DFT results

LiUO2(PO4)·4H2O in P4/n by r2SCAN+rVV10 -> volume 10.1 Å³ per atom [lab value: volume 10.53 Å³/atom (diffraction)]
InNa2S4Sc in P2/m by r2SCAN meta-GGA -> quadrupole coupling size (In) 47.6 MHz, highest NQR line (In) 7.82 MHz
CaPd4Au8 in C2/m, neutral Au vacancy (10-fold site), 26-atom cell by r2SCAN meta-GGA -> mean outward shift of the defect site's first shell of neighbours -0.046 Å, largest shift of a host atom 0.122 Å
Bi2GaIn6 in Amm2 by r2SCAN+rVV10 -> plasma frequency 5.34 eV, rms Fermi velocity 8.34 ×10⁵ m/s, resistivity times mean free path 15.4 ×10⁻¹⁶ Ω m², lowest plasma frequency 5.19 eV, highest plasma frequency 5.47 eV, resistivity times mean free path along best axis 15.1 ×10⁻¹⁶ Ω m²